* Ti2VAl (No. 63): DFT (r2SCAN) Curie temperature T_C 653 K, mean-field critical temperature 788 K, Curie-Weiss temperature θ_CW 788 K, bandwidth of spin-wave excitations 309 meV
* BiFeCr2O8 (No. 12): DFT (r2SCAN) Curie temperature T_C 246 K, mean-field critical temperature 386 K, Curie-Weiss temperature θ_CW -199 K, magnon stiffness constant D 1050 meV Å²
* CaLa2Sc (No. 123): DFT (r2SCAN) Curie temperature T_C 65 K, mean-field critical temperature 99 K, Curie-Weiss temperature θ_CW 85 K, bandwidth of spin-wave excitations 611 meV
* V5O12 (C2): r2SCAN+U Curie temperature T_C 23 K, mean-field critical temperature 59 K, Curie-Weiss temperature θ_CW 59 K, bandwidth of spin-wave excitations 53 meV
* V2MoMn (No. 225): DFT (r2SCAN) Curie temperature T_C 1470 K, mean-field critical temperature 2120 K, Curie-Weiss temperature θ_CW -3160 K, bandwidth of spin-wave excitations 1060 meV
* AgNi5Se8 (No. 216): DFT (r2SCAN) Curie temperature T_C 257 K, mean-field critical temperature 312 K, bandwidth of spin-wave excitations 367 meV
* CoMnS4 (No. 14): DFT (r2SCAN) Curie temperature T_C 391 K, mean-field critical temperature 500 K, Curie-Weiss temperature θ_CW -271 K, bandwidth of spin-wave excitations 386 meV
* CaCu3V4O12 (No. 148): DFT (r2SCAN) Curie temperature T_C 334 K, mean-field critical temperature 427 K, Curie-Weiss temperature θ_CW 426 K, bandwidth of spin-wave excitations 533 meV
* Li2RuTeO6 (No. 34): DFT (r2SCAN) Curie temperature T_C 49 K, mean-field critical temperature 90 K, Curie-Weiss temperature θ_CW 90 K, bandwidth of spin-wave excitations 42 meV, magnon stiffness constant D 49 meV Å², micromagnetic exchange constant 0.38 pJ/m
* HfCoIr (Imma): DFT (r2SCAN) Curie temperature T_C 476 K, mean-field critical temperature 683 K, Curie-Weiss temperature θ_CW 683 K, bandwidth of spin-wave excitations 362 meV
* Na5TeO6 (No. 12): DFT (r2SCAN) Curie temperature T_C 46 K, mean-field critical temperature 174 K, Curie-Weiss temperature θ_CW 174 K, bandwidth of spin-wave excitations 357 meV
* Sr2CeRhO6 (No. 14): DFT (r2SCAN) Curie temperature T_C 41 K, mean-field critical temperature 56 K, Curie-Weiss temperature θ_CW 56 K, bandwidth of spin-wave excitations 65 meV, magnon stiffness constant D 137 meV Å², micromagnetic exchange constant 0.39 pJ/m
* YCo3ZnB (No. 191): DFT (r2SCAN) Curie temperature T_C 271 K, mean-field critical temperature 399 K, Curie-Weiss temperature θ_CW 399 K, bandwidth of spin-wave excitations 562 meV
* Ni5Ru (No. 65): DFT (r2SCAN) Curie temperature T_C 1110 K, mean-field critical temperature 1450 K, Curie-Weiss temperature θ_CW 1420 K, bandwidth of spin-wave excitations 1190 meV
* Cs2IrI2Br4 (No. 139): DFT (r2SCAN) Curie temperature T_C 95 K, mean-field critical temperature 124 K, Curie-Weiss temperature θ_CW 124 K, bandwidth of spin-wave excitations 135 meV
* CsCr(PO4)2 (No. 12): DFT (r2SCAN) Curie temperature T_C 165 K, mean-field critical temperature 325 K, Curie-Weiss temperature θ_CW 325 K, bandwidth of spin-wave excitations 253 meV
* spinel CuFeCr4S8: DFT (r2SCAN) Curie temperature T_C 348 K, mean-field critical temperature 465 K, Curie-Weiss temperature θ_CW -359 K, bandwidth of spin-wave excitations 91 meV, magnon stiffness constant D 415 meV Å², micromagnetic exchange constant 4.8 pJ/m [experiment: Cu0.5Fe0.5Cr2S4 (alloy, spinel, Fd-3m): Curie temperature = 340 K (polycrystal, measured at 5 kOe)]
* LiBa2OsO6 (No. 225): DFT (r2SCAN) Curie temperature T_C 112 K, mean-field critical temperature 197 K, Curie-Weiss temperature θ_CW 197 K, bandwidth of spin-wave excitations 177 meV [experiment: Curie-Weiss temperature = -40 K (double perovskite)]
* La2AgPdO6 (No. 2): DFT (r2SCAN) Curie temperature T_C 37 K, mean-field critical temperature 50 K, Curie-Weiss temperature θ_CW 50 K, bandwidth of spin-wave excitations 42 meV, magnon stiffness constant D 110 meV Å², micromagnetic exchange constant 0.33 pJ/m
* V3OF11 (No. 4): r2SCAN+U+rVV10 Curie temperature T_C 13 K, mean-field critical temperature 30 K, Curie-Weiss temperature θ_CW -29 K, bandwidth of spin-wave excitations 16 meV
* Li4Ag3SrF12 (Im-3): DFT (r2SCAN) Curie temperature T_C 8.7 K, mean-field critical temperature 11 K, Curie-Weiss temperature θ_CW 11 K, bandwidth of spin-wave excitations 8.4 meV, magnon stiffness constant D 27 meV Å², micromagnetic exchange constant 0.15 pJ/m
* Cu3GeO4 (No. 121): DFT (r2SCAN) Curie temperature T_C 95 K, mean-field critical temperature 110 K, Curie-Weiss temperature θ_CW 110 K, bandwidth of spin-wave excitations 70 meV
* Ba2AcMoO6 (No. 14): r2SCAN+U Curie temperature T_C 5.6 K, mean-field critical temperature 9.8 K, Curie-Weiss temperature θ_CW 9.8 K, bandwidth of spin-wave excitations 17 meV
* CrSbSe3 (No. 11): r2SCAN+rVV10 Curie temperature T_C 187 K, mean-field critical temperature 411 K, Curie-Weiss temperature θ_CW 411 K, bandwidth of spin-wave excitations 101 meV [experiment: CrSbSe3 (Pnma): Curie temperature = 71 K (from Arrott plots of the magnetisation, on a single crystal)]
* Fe3TiO6 (P1): DFT (r2SCAN) Curie temperature T_C 565 K, mean-field critical temperature 830 K, Curie-Weiss temperature θ_CW -398 K, bandwidth of spin-wave excitations 132 meV, magnon stiffness constant D 514 meV Å², micromagnetic exchange constant 8.0 pJ/m
* Ag3ThBr8 (No. 166): DFT (r2SCAN) Curie temperature T_C 81 K, mean-field critical temperature 181 K, Curie-Weiss temperature θ_CW 174 K, bandwidth of spin-wave excitations 864 meV
* TlV5S8 (Cm): DFT (r2SCAN) Curie temperature T_C 248 K, mean-field critical temperature 534 K, Curie-Weiss temperature θ_CW 335 K, bandwidth of spin-wave excitations 274 meV, magnon stiffness constant D 724 meV Å², micromagnetic exchange constant 2.3 pJ/m
* Rb2Co3F8 (No. 12): r2SCAN+U Curie temperature T_C 2.3 K, mean-field critical temperature 7.7 K, Curie-Weiss temperature θ_CW 7.7 K, bandwidth of spin-wave excitations 2.4 meV
* Mo3CrB4 (No. 38): DFT (r2SCAN) Curie temperature T_C 302 K, mean-field critical temperature 450 K, Curie-Weiss temperature θ_CW 450 K, bandwidth of spin-wave excitations 261 meV
* NaMnCrF6 (No. 150): r2SCAN+U Curie temperature T_C 13 K, mean-field critical temperature 31 K, Curie-Weiss temperature θ_CW 18 K, bandwidth of spin-wave excitations 9.0 meV, magnon stiffness constant D 5.5 meV Å², micromagnetic exchange constant 0.11 pJ/m [experiment: Curie temperature = 21 K]
* Fr2FeF6 (No. 139): r2SCAN+U Curie temperature T_C 0.79 K, mean-field critical temperature 1.2 K, Curie-Weiss temperature θ_CW 1.2 K, bandwidth of spin-wave excitations 0.46 meV, magnon stiffness constant D 0.75 meV Å², micromagnetic exchange constant 0.01 pJ/m
* Mg2MnSnO6 (No. 146): r2SCAN+U Curie temperature T_C 23 K, mean-field critical temperature 29 K, Curie-Weiss temperature θ_CW 29 K, bandwidth of spin-wave excitations 7.4 meV, magnon stiffness constant D 22 meV Å², micromagnetic exchange constant 0.25 pJ/m